Calculated properties

* VPt3 (Pmmn): r2SCAN meta-GGA formation enthalpy -0.50 eV/atom; vs measured: VPt3 (I4/mmm): formation enthalpy = -110 kJ/mol (direct synthesis calorimetry at 1473 K)
* HfPdAl (P-62c): r2SCAN meta-GGA real part of the dielectric constant at a wavelength of 633 nm 4.9, dielectric loss factor ε″ at 633 nm wavelength 26
* PbSnTe2 (R-3m), holes: r2SCAN + SOC (remark: The undoped crystal's own electrons and holes change the coefficient by 10 μV/K or more up to 10¹⁸ per cm³ at 300 K, up to 10¹⁹ at 600 K and up to 10²⁰ at 900 K, and the second set's often at heavier doping and lower temperature too. Those values hang on the gap, and on giving electrons and holes the same relaxation time. r2SCAN usually makes a gap too narrow. HSE06 gives these bands a gap of 0.06 eV) (PF/τ)_max (300 K) 50 ×10¹⁰ W/(m K² s), (PF/τ)_max (600 K) 120 ×10¹⁰ W/(m K² s), (PF/τ)_max (900 K) 170 ×10¹⁰ W/(m K² s)
* WMoCo6 (Pmm2): r2SCAN meta-GGA average Bader charge of W 0.64 e, average Bader charge of Mo 0.64 e, average Bader charge of Co -0.21 e